Formula; Space group; System; Method; Result; experiment
AuCu3-type YPt3; -; -; PBEsol; "electron-phonon coupling constant λ 0.275; electronic mean free path ℓ at 300 K 11.28 nm"; -
ditantalum boride; P-3m1, trigonal; -; PET-OMat-S (machine-learned potential); "C44 80.84 GPa; Poisson's ratio (Voigt–Reuss–Hill average) 0.307; polycrystalline longitudinal elastic wave velocity v_l 4.826 km s⁻¹; transverse elastic wave velocity in the polycrystal 2.547 km s⁻¹; Θ_D (elastic) 347.1 K"; Ta2B (I4/mcm): Debye temperature 328 K (calorimetric, traces of γ-TaB, low-temperature specific heat)
cubic perovskite RbHgF3; Pm-3m, cubic; -; r²SCAN+rVV10; mean atomic volume 18.4 Å3/atom; volume 17.86 Å³/atom (diffraction)
thallium gallium disulfide; P3m1, trigonal; 2D sheet, 2L; HSE06@PBE; theoretical minimum direct band gap 1.192 eV; bulk TlGaS2 (monoclinic, C2/c): smallest direct gap 2.62 eV (single crystal, low temperature, exciton peak plus estimated exciton binding energy, exciton absorption)